Simulation summary

Formula; Symmetry; Method; Remark; Formation enthalpy [eV atom⁻¹]; observed
Pd4GeSi; P4/mmm; r2SCAN; -; -0.5; -
NaSnF2Br; P21/m; r2SCAN; -; -2.2; -
CsMo₂O₁₃P₃; P2/c, no. 13; r²SCAN+U; -; -2.3; -
Ba2Cu(AsO4)2; P-1; r2SCAN; -; -2.0; -
InMnVBr6; P312; r2SCAN; -; -1.2; -
ordered Hf₀.₅Zr₀.₅Nb₇; Cmmm, no. 65; r2SCAN; -; 0.0; -
CoFe₂V₃P₆O₂₄; P1, no. 1; r²SCAN+U; -; -2.3; -
Sn₄Pt; Ccce, no. 68; SevenNet-l3i5 (machine-learned potential); -; -0.3; -
Bi₅GeS₄; I4/m, no. 87; PBEsol; -; -0.1; -
VFeO₃; R3c, no. 161; r²SCAN+U; -; -2.1; -
NpNa₄O₅; I4/m, no. 87; PBEsol; -; -2.2; formation enthalpy -2300 kJ/mol (298.15 K, solution calorimetry)
Y₂Ba₃O₆; I4/mmm, no. 139; r2SCAN; -; -3.2; -
Ba₇PtB₆O₁₈; R3̄, no. 148; r2SCAN; -; -2.8; -
HgMn₄SeTe₄; I4̄, no. 82; WC; "not the ground state; doubtful: it includes the strain energy of another functional's geometry"; 0.0; -
AuRbI₂; P6₃/mmc, no. 194; optB86b-vdW; -; -0.9; -
Bi₂TlGa; Ama2, no. 40; PET-OMAD-S (machine-learned potential); -; 0.2; -
MoMg₃B₈; P6/mmm, no. 191; r2SCAN; -; -0.3; -
delafossite YCuO2; R-3m; r²SCAN+U; -; -2.7; -
HI; Pnma, no. 62; SCAN; doubtful: it includes the strain energy of another functional's geometry; -0.1; -
AlCuSe₂; P4₂/m, no. 84; SCAN; doubtful: it includes the strain energy of another functional's geometry; -0.6; -
Nb₃Ti₃C₂; Pmm2, no. 25; SCAN; doubtful: it includes the strain energy of another functional's geometry; -0.4; -
OsYb₂B₆; Pbam, no. 55; r2SCAN; -; -0.6; -
RbMgBe3F9; P-6c2; r2SCAN; -; -3.6; -
Sc3Au2Sn3; P-62m; PET-OMat-S (machine-learned potential); -; -0.7; -